{"compound": "CuAuRb2Te2", "space_group": "#187", "method": "MACE-MPA-0 (machine-learned potential)", "volume [Å³/atom]": 34.0}
{"compound": "Al2ZrSr2BaO9", "space_group": "#164", "method": "PET-OMat-S (machine-learned potential)", "volume [Å³/atom]": 12.7}
{"compound": "tantalum(IV) chloride (TaCl4)", "space_group": "#12", "method": "r2SCAN+rVV10", "volume [Å³/atom]": 24.2, "experimental value": "volume = 24.57 Å³/atom (diffraction)"}
{"compound": "AlCe3C", "space_group": "#221", "method": "r2SCAN meta-GGA", "volume [Å³/atom]": 24.8}
{"compound": "C18H16Cl2N2O2", "space_group": "#2", "method": "r2SCAN+rVV10", "volume [Å³/atom]": 9.9}
{"compound": "olivine-type GdNaGeO4", "method": "r2SCAN meta-GGA", "volume [Å³/atom]": 14.2}
{"compound": "ScLuS2BrCl", "space_group": "#25", "method": "vdW-DF", "volume [Å³/atom]": 26.8}
{"compound": "lead diselenide (PbSe2)", "space_group": "#205", "method": "r2SCAN+rVV10", "volume [Å³/atom]": 30.8}